First-principles data

PBEsol predicts that BaCu$_{2}$S$_{2}$ (I4/mmm, no. 139) (+2% biaxial strain in the (001) plane) (remark: without LO-TO splitting) has an ω$_{max}$(Γ) of 293 cm⁻¹.
r2SCAN gives K$_{3}$Cu$_{3}$Sb$_{2}$ (R-3m, no. 166) a formation enthalpy of -0.30 eV per atom.
PBEsol predicts that CsCl-type AuZn has an elastic tensor component C$_{44}$ of 57.35 GPa, a free-carrier plasma energy averaged over all directions of 9.480 eV, a direction-averaged ρλ of 8.157 10⁻¹⁶ Ω m² and a Poisson's ratio (Voigt–Reuss–Hill average) of 0.419. Experimentally, it has a C44 of 66.6 GPa (single crystal, 0 K, resonant ultrasound spectroscopy).
PBE (five facets) gives L12-structured Al$_{3}$Y with the Y-richness parameter set to 0.2 a percentage of {100} facets of 24.3 %, a dominant-facet area fraction of 32.0 %, an avg. workfunction of 3.84 eV and an average surface stress of 0.859 N/m.
PBE gives Zr$_{2}$N$_{2}$S (P-3m1, no. 164) a conduction-band effective mass of 0.43 m_e.
r²SCAN+rVV10, from the Fermi surface predicts that Pt$_{5}$Bi$_{8}$I$_{3}$ (C2/m, no. 12) has a mean intraband plasma frequency of 2.21 eV.
rev-vdW-DF2 gives a two-dimensional crystal of PtNiS$_{2}$ (R3m, no. 160) (2 layers) a cleaving energy of 0.59 J m-2.
PBE predicts that KAg$_{2}$AsO$_{4}$ (I-42m, no. 121) has a net magnetization of 0.00 Bohr magnetons per atom.
r²SCAN+D4 predicts that SbPO$_{3}$F$_{4}$ (P3m1, no. 156) has a formation enthalpy of -2.32 eV per atom.
r²SCAN+rVV10 predicts that tin hexathiohypodiphosphate (C2/m, no. 12) has a formation enthalpy of -0.38 eV per atom.
r2SCAN gives SrCaOsH$_{6}$ (F-43m, no. 216) a theoretical bandgap of 2.92 eV.
r2SCAN gives marcasite-type nickel diantimonide a formation enthalpy of -0.19 eV per atom. In experiments on it, the formation enthalpy is -74.1 kJ/mol (ε).
HSE06 gives Sr3Zn3Sb4 (I-43d) a theoretical E$_{g}$^dir of 0.89 eV and a theoretical band gap in the presence of spin-orbit coupling of 0.69 eV.
r²SCAN fit to orders gives Ba3Ir2O9 (R-3m) (transition: Néel) a Curie–Weiss temperature Θ$_{CW}$ from exchange parameters fitted to magnetic orderings of -711 K, a spin-wave bandwidth (total-energy mapping method) of 85 meV and a magnon velocity from energy mapping of 44.3 km/s.
r²SCAN+rVV10 predicts that manganese(II) hydride (P-3m1, no. 164) has a net magnetization of 0.00 Bohr magnetons per atom.
r2SCAN gives Sr3La2Ge3 (P63/mcm) a formation enthalpy of -0.72 eV per atom.
HSE06@PBE gives a two-dimensional crystal of ZnPS$_{3}$ (C2/m, no. 12) (2 layers) a theoretical bandgap of 3.27 eV. As measured, bulk ZnPS3 (C2/m) has a band gap of 3.5 eV.
PBE predicts that Na$_{7}$Bi$_{3}$ (I4/m, no. 87) has a ρ of 4.48 g/cm³, an energy relative to competing phases of 42 meV per atom, a cohesive energy of 1.85 eV per atom and a density of states at the Fermi level of 0.09 per eV per atom.
r²SCAN+rVV10 predicts that SrRhGa (I4/mmm, no. 139) has a net magnetization of 0.00 Bohr magnetons per atom.
r2SCAN gives NaRhIrSb$_{2}$ (P4/nmm, no. 129) a net magnetization of 0.00 Bohr magnetons per atom.
r²SCAN, averaged at 300 K gives InTe (P63/mmc) a mean hole effective mass m$_{h}$* of 0.24 m_e. In experiments on InTe (tetragonal, I4/mcm), the hole mass is 0.26 m_e.
r2SCAN gives BaPtAl$_{2}$ (Cmcm, no. 63) a planar-surface α$_{s}$ of 46 %, a plasmonic quality factor −ε$_{1}$/ε$_{2}$ at 633 nm of 0.31, a reflectivity R(λ = 633 nm) of 52 %, a T$_{vis}$ (daylight, 10 nm thick film) of 44 % and a reflectivity difference ΔR between polarisations at λ = 633 nm of 26 points.
r²SCAN+rVV10 gives K$_{2}$PdS$_{2}$ (Immm, no. 71) a net magnetization of 0.00 Bohr magnetons per atom.
r2SCAN predicts that TiRuAl (I4mm) has a density of electronic states g(E) within roughly 0.2 eV on either side of the Fermi level of 0.358 states/eV per atom, an average electron speed at the Fermi level of 2.795 10⁵ m/s, a spin polarization near the Fermi level of 39.95 %, an isotropic shear modulus μ (Hill approximation) of 92.59 GPa, a VRH-averaged elastic modulus E of 235.8 GPa and an elastic tensor component C$_{11}$ of 302.5 GPa.